Calculated properties

Compound & Space group & Case & Theory & Theoretical band gap E$_{g}$ [eV] & expt. \\
\hline
Mg$_{2}$Si$_{0.257}$Sn$_{0.743}$ & Fm$\bar{3}$m & random solid solution & HSE06 & 0.4 & - \\
GaIr$_{2}$Zn$_{5}$ & Immm & - & r2SCAN & 0.0 & - \\
Cu3V2O8 & P-1 & - & HSE06 & 3.4 & band gap 2.18 eV (powder, diffuse reflectance) \\
NaPbCl3 & Cmcm & - & r²SCAN+rVV10 & 3.7 & - \\
CdCl$_{2}$O$_{2}$Ra$_{2}$ & C2/m & - & HSE06 & 4.5 & - \\
PtRh$_{2}$ & Immm & - & HSE06 & 0.0 & - \\
C$_{4}$H$_{8}$CuN$_{2}$O$_{6}$ & P2$_{1}$/c & - & r²SCAN+U+rVV10 & 2.5 & - \\
CoFe$_{2}$P & I$\bar{4}$ & - & HSE06 & 0.0 & - \\